Simulation summary

cubic Ca6AlPbO2 (calcium aluminum lead oxide) (Fm-3m, cubic) / r2SCAN / theoretical energy gap 0.0 eV
In3UI2Br6 (C2/m) / HSE06 / theoretical energy gap 0.5 eV
orthorhombic LaMgPd2In4 intermetallic (Amm2, orthorhombic) / r2SCAN / theoretical energy gap 0.0 eV
rhombohedral MgKCl3 (magnesium potassium chloride) (R-3, rhombohedral) / B3LYP / theoretical energy gap 6.9 eV
rhombohedral Bi2 Ge1 Te4 (R-3m, rhombohedral) / HSE06 (remark: without spin-orbit coupling) / theoretical energy gap 1.0 eV; vs observed: band gap 0.2 eV
orthorhombic Ba1 F6 Te1 (Fdd2, orthorhombic) / HSE06 / theoretical energy gap 7.1 eV
rhombohedral Ge1 Nb2 Se2 (R-3m, rhombohedral) / r²SCAN+D3(BJ) / theoretical energy gap 0.0 eV
trigonal RbKRuF6 (rubidium potassium ruthenium fluoride) (P312, trigonal) / HSE06 / theoretical energy gap 2.5 eV